Calculated properties

At the r2SCAN level, a (110)-oriented surface of cubic BaSnO₃ (top layer a half-occupied layer of O, then BaSnO) shows a calculated electronic band gap of the surface of 1.14 eV. At the r2SCAN+U level, triclinic MnTaO₄ (#2) shows a one-dimensional r.m.s. amplitude of vibration of manganese atoms at 298 K of 0.065 Å, a one-dimensional r.m.s. amplitude of vibration of tantalum atoms at 298 K of 0.059 Å and a one-dimensional r.m.s. amplitude of vibration of oxygen atoms at 298 K of 0.074 Å. At the r2SCAN+D3(BJ) level, hexagonal WMoS₂Se₂ (#187) shows a lowest q = 0 optical phonon frequency ν_opt (minus sign if imaginary) of 25.68 cm^-1. According to r2SCAN, rhombohedral Pd₄Cu₃ (#166) has a Pd-4d N(EF) per eV per Pd atom of 0.91 and a Cu-3d N(EF) per eV per Cu atom of 0.27. According to r2SCAN, WFePt6 (C2/m) has a DOS(EF) of 0.60 per eV per atom. According to r2SCAN, pyrite-type CuS₂ has a K0 of 87 GPa. In experiments on it, the bulk modulus is 99 GPa (powder, synchrotron X-ray diffraction in a diamond anvil cell to 29.6 GPa). At the r2SCAN+rVV10 level, a V_{Cu}⁰ center in tetragonal CuAlTe₂ (#122) (Cu-rich) shows an E_f of 0.18 eV. At the r2SCAN level, La2Rh3Sb2 (I213) shows an intraband plasma frequency of 1.38 eV, a root-mean-square Fermi velocity of 2.20 ×10⁵ m/s and a product of resistivity and mean free path of 62.1 ×10⁻¹⁶ Ω m². At the r2SCAN+rVV10 level, PmSI (R-3m) (remark: 4f levels left out) shows a calculated minimum direct band gap of 3.01 eV, a calculated band gap with SOC of 2.58 eV and a calculated smallest same-k valence-to-conduction gap with SOC of 2.91 eV. According to r2SCAN, BiGa2S4 (P4/nnc) has a one-dimensional r.m.s. amplitude of vibration of bismuth atoms at 298 K of 0.112 Å, a one-dimensional r.m.s. amplitude of vibration of gallium atoms at 298 K of 0.110 Å and a one-dimensional r.m.s. amplitude of vibration of sulfur atoms at 298 K of 0.111 Å. At the r2SCAN+rVV10 level, a ScSe(100)/Sr₂PdO₃(101) stack (remark: this method failed a lab check: work of separation) shows a work of separation (WoS) of 1.16 J/m2. According to r2SCAN, Ti3Ni2Ga (P4/mmm) has a lowest q = 0 optical phonon frequency ν_opt (minus sign if imaginary) of 88.40 cm^-1. According to r2SCAN+rVV10, a-Ti₀.₆₃Bi₀.₃₂Zr₀.₀₅O₁.₈₄ (remark: a learned potential made the glass) has a mass per unit volume of 5.963 g/cm3, a Young modulus of 98.0 GPa, a mean coordination of the cations of 5.84, an avg. bond length of 2.098 Å and an E_form of -2.79 eV/atom. According to r2SCAN, Li2Sr4Al2Ta2ON8 (P21/c) has an electric field gradient Vzz at O of 2.93 ×10²¹ V/m², an oxygen electric field gradient (EFG) asymmetry parameter of 0.59, an O NQCC (absolute value) of 1.82 MHz and a highest ν_NQR(O) of 0.514 MHz. At the r2SCAN+U and HSE06 level, rhombohedral Mg₂FeNbO₆ (#146) shows a highest longitudinal piezoelectric constant e of 1.93 C/m², a largest longitudinal piezoelectric charge coefficient of 12.7 pC/N, a maximum shear piezoelectric response d_shear of 25.3 pC/N, a magnitude of the hydrostatic piezoelectric strain constant of 4.6 pC/N, a maximum longitudinal piezoelectric voltage coefficient of 59.1 mV m/N and a highest thickness coupling coefficient k_t² of 7.3 %. According to r2SCAN+rVV10, monoclinic C₁₄H₁₈Cl₂N₂O₂Ti (#9) has a shortest H–C bond length of 1.08 Å, a shortest N–C bond length of 1.34 Å, a shortest C–O bond length of 1.39 Å, a shortest Ti–O bond length of 1.77 Å and a shortest Ti–Cl bond length of 2.35 Å. At the HSE06 level, tetragonal CoIr₃ (#139) shows a calculated bandgap energy of 0.00 eV. According to r2SCAN, orthorhombic La₂Ir₃Al₅ (#72) has a number of electrons in occupied 3p states per Al atom of 2.1 and a centre of gravity of the occupied Al 3p states with respect to the Fermi energy of -3.11 eV. At the r2SCAN level, hexagonal V₄InSnC₂ (#187) shows a Bader volume averaged over V sites of 9.9 Å^3, a Bader volume averaged over In sites of 22.2 Å^3, a Bader volume averaged over Sn sites of 22.3 Å^3 and a Bader volume averaged over C sites of 11.4 Å^3. According to r2SCAN, rhombohedral Sc₂Se₃ (#148) has an electric field gradient Vzz at Se of -4.03 ×10²¹ V/m² and a selenium electric field gradient (EFG) asymmetry parameter of 0.76. At the r2SCAN+rVV10 level, monoclinic SnHSe₂ (#6) shows a Bader volume averaged over Sn sites of 23.1 Å^3, a Bader volume averaged over H sites of 6.3 Å^3 and a Bader volume averaged over Se sites of 34.8 Å^3. At the r2SCAN level, hexagonal Ta₂V₃Si (#194) shows a ħΩ_p of 3.4 eV, an rms Fermi velocity √⟨v_F²⟩ of 0.28 ×10⁶ m/s, a N(EF) for both spins of 0.86 per eV per atom, an electron-phonon coupling parameter λep of 0.85, a transport electron-phonon coupling constant of 0.81 and a phonon energy at 50% of the integrated transport EPC strength λtr of 22 meV. According to r2SCAN, tetragonal TiNb₄Mn₅ (#123) has a DOS(EF) of 0.35 per eV per atom. At the r2SCAN level, Ag5BiS4 (Pmmn) shows an E_form of -0.14 eV/atom. At the r2SCAN+rVV10 level, the Sr-ended orthorhombic perovskite-type SrHfO₃(101)–TiN(001) interface (remark: this method failed a lab check: a work of adhesion's change between two substrates) shows an interfacial cleavage energy of 1.03 J/m2, an interfacial work of adhesion (bounded above by 2γ of the metal) of 1.03 J/m2 and a contact angle (CA) of 115 degrees. According to r2SCAN, Zr4CoIr (I422) has a volume per atom of 19.5 A^3/atom. At the r2SCAN level, RbDyO2 (R-3m) (at 600 K) shows a lattice thermal conductivity κL of 3.5 W/(m K), a lattice thermal conductivity κ_pure of isotopically pure material of 3.6 W/(m K), a κL at 100 nm grain size of 3.0 W/(m K), a phonon thermal diffusivity of 1.5 mm²/s, a CV of 2.35 MJ/(m³ K) and an anharmonic phonon line width in % of frequency (heat-capacity-weighted average) of 4.4. According to PET-OMat-S (machine-learned potential), monoclinic InGa₄N₄Sb (#8) has a volume per atom of 15.2 A^3/atom. At the r2SCAN level, a random alloy of Cr0.5Zr0.5N (Fm-3m) shows a mean magnitude of ms(Cr) inside atomic spheres of 2.43 μ_B. At the r2SCAN+rVV10 level, orthorhombic Ba₂ScP₂ (#72) shows a number of electrons in occupied 5p states per Ba atom of 6.0, a centre of gravity of the occupied Ba 5p states with respect to the Fermi energy of -14.52 eV, a number of electrons in occupied 3d states per Sc atom of 2.0, a number of electrons in occupied 3p states per P atom of 4.6 and a centre of gravity of the occupied P 3p states with respect to the Fermi energy of -2.92 eV. At the r2SCAN level, hexagonal Hf₃AlB₈ (#191) shows a Hf-5d N(EF) per eV per Hf atom of 0.29, an Al-3p N(EF) per eV per Al atom of 0.042 and a B-2p N(EF) per eV per B atom of 0.060. At the r2SCAN level, Ra2SrRhO6 (Fm-3m) shows a me* of 1.10 m_e.